First-principles data

At the HSE06 level, CsRbLi4Bi2 [Pmm2] shows a density of 4.246 g/cm³, a mean distance to the nearest neighbour of 3.052 Å, a lattice constant a of 4.887 Å, a lattice constant b of 7.563 Å, a lattice constant c of 7.027 Å and a mean distance from Bi to its 6 nearest neighbours of 2.867 Å.

According to r2SCAN+rVV10, KNbO₂ [P2₁/m] has a density of 5.32 g/cm³, an energy above competing phases of 123 meV/atom, a cohesive energy of 5.62 eV/atom and a states at Fermi level of 0.23 per eV per atom.

At the r2SCAN+rVV10 level, Bi3SbS6 [P21/m] shows a density of 6.02 g/cm³, an energy above competing phases of 31 meV/atom and a cohesive energy of 3.26 eV/atom.

At the r2SCAN level, orthorhombic CoMnSi shows a density of 6.55 g/cm³, an energy above competing phases of -11 meV/atom, a cohesive energy of 4.67 eV/atom and a states at Fermi level of 0.21 per eV per atom.

According to r2SCAN, PtSnO4 [Cmmm] has a density of 9.09 g/cm³, an energy above competing phases of 27 meV/atom and a cohesive energy of 4.60 eV/atom.

According to r2SCAN, O₃W [P3̄] has a density of 4.48 g/cm³, an energy above competing phases of 82 meV/atom and a cohesive energy of 6.35 eV/atom. Experimentally, O3W (P21/c) has a cohesive energy of 2439.8 kJ/mol (standard enthalpy of atomisation at 298 K). Experimentally, O3W (monoclinic, P21/c) has a density of 7.2 g/cm³.

At the r2SCAN level, AsRuTa [F4̄3m] shows a density of 11.31 g/cm³, a mean distance to the nearest neighbour of 2.572 Å, a lattice constant a of 5.940 Å and a mean distance from the Ta site to its 4 nearest neighbours of 2.572 Å.

At the HSE06 level, As₄BrKO₆ [P6/mmm] shows a density of 3.853 g/cm³, a mean distance to the nearest neighbour of 2.065 Å, a lattice constant a of 5.270 Å, a lattice constant c of 9.222 Å and a mean distance from the Br site to its 24 nearest neighbours of 3.738 Å. In experiments on As4BrKO6 (P6/mmm), a = 5.26, c = 8.97 Å (diffraction).